* HfN4Sr2U (P2/m): DFT (r2SCAN) ΔEf -1.51 eV/atom
* InO3Sb (R3c): DFT (PBEsol) static dielectric constant ε0 12.5
* C11b PdTi2, -1.5% uniaxial strain along [100]: DFT-LDA volume per atom 15.0 Å³ per atom [measured: unstrained PdTi2 (I4/mmm): volume 16.00 Å³/atom (diffraction)]
* Co3NbNiRh (R3m): DFT (r2SCAN) ρ_calc 9.709 g/cm³, average nearest-neighbor distance 2.462 Å, a 4.643 Å, lattice constant c 11.85 Å, mean separation ⟨d⟩ between nickel and its 6 closest neighbors 2.387 Å, mean separation ⟨d⟩ between cobalt and its 6 closest neighbors 2.344 Å
* Ac2BaMn2O7 (I4/mmm): r2SCAN+U D(EF) with spin-orbit interaction 0.08 per eV per atom
* CoGeSn (Pc): DFT (r2SCAN) largest local moment 1.04 Bohr magnetons, volume magnetization μ0M 0.00 T, magnitude of the spin polarization at the Fermi level 3 %, energy gain of the FM state over the most stable alternative spin configuration -20 meV per magnetic atom
* HfIrNi2 (P4/mmm): DFT (r2SCAN) volume magnetization μ0M 0.11 T, Fermi-level spin polarization -58 %
* K4PaNp3O12 (C2/m): DFT (r2SCAN) energy above the convex hull 37 meV/atom, cohesive energy 5.91 eV/atom, ρ_calc 6.71 g/cm³, formation energy with SOC -3.095 eV/atom
* cubic F6K3Sc: HSE06+BSE binding energy Eb of the lowest-energy direct exciton 2.586 eV, spectral position of the lowest-energy bright exciton 5.984 eV, optical absorption threshold at 10 per micron 6.453 eV, reflectance at 589 nm 3.722 %, 589 nm refractive index 1.478
* La2Pd2Sb (P4/mbm): DFT (r2SCAN) nearest-neighbour Pd–Pd distance 2.73 Å, nearest-neighbour bond length d(La–Pd) 2.96 Å, nearest-neighbour bond length d(Pd–Sb) 3.05 Å
* As4GeHg2Sn (I-4): vdW-DF2 calculated energy gap 0.00 eV
* HfPtGa5 (P4/mmm): DFT (r2SCAN) C11 171 GPa, C12 72.7 GPa, C13 94.0 GPa, C33 187 GPa, C44 29.6 GPa, C66 29.8 GPa
* CuGeOP (R3m): DFT (PBEsol) C44 29.82 GPa, ν_VRH 0.298, polycrystalline longitudinal sound velocity 5.443 km s⁻¹, polycrystalline shear wave velocity 2.921 km s⁻¹, Debye temperature ΘD from the average sound velocity 389.7 K
* La2LuO6Y (R3), Lu_{i}^0, 30-atom cell: DFT (PBEsol) (remark: doubtful: the cell, or its vacuum, may be too small for this result) calculated maximum bandgap in the neighbourhood of the Fermi energy 2.147 eV
* O3PbZr (Cm), n-type conduction: HSE06 + spin-orbit coupling Seebeck coefficient (1e+18 cm⁻³ doping, 900 K) -526 μV K⁻¹, Seebeck coefficient (1e+19 cm⁻³ doping, 900 K) -330 μV K⁻¹, Seebeck coefficient (1e+20 cm⁻³ doping, 900 K) -152 μV K⁻¹
* CCo2LaSn2Y (Cm): DFT (r2SCAN) interband ε2 at 0.5 eV 34, interband ε2 at 0.75 eV 23, interband ε2 at 1 eV 17, interband ε2 at 1.25 eV 20, interband ε2 at 1.5 eV 20, interband ε2 at 2 eV 16